Simulation summary

HSE predicts that half-Heusler ZrNiGe (space group F-43m) has an atomic volume of 16.6 Å³ per atom.
r2SCANh predicts that BaTi2O3F4 (space group #12) has an atomic volume of 13.3 Å³ per atom.
vdW-DF2 predicts that pseudo-hollandite TlCr5Se8 has an atomic volume of 24.0 Å³ per atom. Experimentally, it has a volume of 20.76 Å³/atom (diffraction).
vdW-DF-cx predicts that calcium orthogermanate (space group #139) (at p = 16 GPa) has an atomic volume of 10.8 Å³ per atom. When Ca2GeO4 (Pnma) at ambient pressure is measured, the volume is 14.46 Å³/atom (295 K, diffraction).
r²SCAN predicts that Ba2Bi2OSe4 (space group #11) has an atomic volume of 31.6 Å³ per atom.
r²SCAN predicts that the Mo-Ru-Cu compound Mo3Ru2Cu3 (space group #155) has an atomic volume of 13.8 Å³ per atom.
AM05 gives the Y-Ir-Zn compound Y2Ir3Zn (space group #166) an atomic volume of 17.3 Å³ per atom.
r2SCAN+rVV10 gives zinc (space group #139) an atomic volume of 14.4 Å³ per atom. Experimentally, Zn (P63/mmc) has a volume of 15.21 Å³/atom (diffraction).